In experiments on MgCu2O3 (Pmmn) at ambient pressure, the band gap is 1.0 eV.
Task: estimate the r2SCAN+rVV10 result for MgCu2O3 (space group P4mm) (at 6 GPa).
Answer: calculated energy gap 0.00 eV

Q: What does r²SCAN give for RbLaRu₂O₇ (space group No. 123)?
A: The ρ is 5.67 g/cm3 and the cohesive energy is 5.23 eV/atom.